Compound	Symmetry	Method	Result	lab value
Ni₄Ge₃Si	No. 11	r2SCAN meta-GGA	mean linear thermal expansion at 300 K 11.7 ppm/K; electrons part of thermal expansion 0.1 ppm/K; mean Gruneisen parameter at 300 K 1.78; thermal pressure at 300 K 5.2 MPa/K; zero point swelling 0.55 % of volume	-
SiO₂ (silica)	No. 20	r2SCAN meta-GGA	mean linear thermal expansion at 300 K -1.5 ppm/K; mean linear thermal expansion from 300 to 1000 K 0.9 ppm/K; mean Gruneisen parameter at 300 K -0.05; thermal pressure at 300 K -0.09 MPa/K; zero point swelling 1.10 % of volume; volume at 300 K 14.98 Å³/atom	volume = 15.08 Å³/atom (diffraction); SiO2 (amorphous): linear thermal expansion coefficient = 0.5 10⁻⁶/K (298 K); SiO2 (α, hexagonal, P3121): Grüneisen parameter = 0.7 (high-temperature value, thermal expansion)